tetragonal Cu₂STe (P4̄m2, no. 115)
functional: PBEsol+DMFT
electronic specific-heat coefficient γ: 4.992 mJ/(mol K²)

tetragonal As₂Fe (I4/mcm, no. 140)
functional: PBEsol+DMFT
electronic specific-heat coefficient γ: 5.841 mJ/(mol K²)

tetragonal Cu₅NiPt₄ (P4/mmm, no. 123)
functional: PBEsol+DMFT
electronic specific-heat coefficient γ: 27.35 mJ/(mol K²)

hexagonal Al₃Ge₂Lu₃Ni (P6̄2m, no. 189)
functional: PBEsol+DMFT
electronic specific-heat coefficient γ: 7.848 mJ/(mol K²)

orthorhombic Ni₃Sr₂ (Cmce, no. 64), (110) face, 4.5 Å film
functional: PBEsol+DMFT
electronic specific-heat coefficient γ: 40.170 mJ/(mol K²)

Sc2ZrCo3 (P4/mmm), (110) surface, 8.8 Å film
functional: PBEsol+DMFT
electronic specific-heat coefficient γ: 15.828 mJ/(mol K²)

W5MoSi2 (P-4m2)
functional: PBEsol+DMFT
electronic specific-heat coefficient γ: 8.456 mJ/(mol K²)

L21 AlCo₂Ta, -1% biaxial strain in the (001) plane
functional: PBEsol+DMFT
electronic specific-heat coefficient γ: 20.120 mJ/(mol K²)

Fe2NiSn3 (Cmmm)
functional: PBEsol+DMFT
electronic specific-heat coefficient γ: 80.16 mJ/(mol K²)

CuFe2S3 (Pnma), (010) surface, 4.8 Å film
functional: PBEsol+DMFT
remark: doubtful: differences from other cells or methods may come from unequal k-meshes, smearings or other settings
electronic specific-heat coefficient γ: 21.852 mJ/(mol K²)

tetragonal C₅Ti₄ (I4/m, no. 87)
functional: PBEsol+DMFT
electronic specific-heat coefficient γ: 7.983 mJ/(mol K²)

B20 MnSi, +1.5% biaxial strain in the (001) plane
functional: PBEsol+DMFT
electronic specific-heat coefficient γ: 14.134 mJ/(mol K²)
measured: unstrained MnSi (B20, P213): Sommerfeld coefficient 36 mJ/(mol K²) (helical magnetic state)

HfMoSi (Fmmm)
functional: PBEsol+DMFT
electronic specific-heat coefficient γ: 4.671 mJ/(mol K²)

TaMo (Cmme)
functional: PBEsol+DMFT
electronic specific-heat coefficient γ: 3.562 mJ/(mol K²)

tetragonal Ga₃Ru₂ (I4/mmm, no. 139)
functional: PBEsol+DMFT
electronic specific-heat coefficient γ: 4.565 mJ/(mol K²)

orthorhombic PdScSi (Pnma, no. 62)
functional: PBEsol+DMFT
electronic specific-heat coefficient γ: 3.447 mJ/(mol K²)
measured: Sommerfeld coefficient 4.89 mJ/(mol K²) (from 1.9 to 6 K, from the heat capacity, on a polycrystal)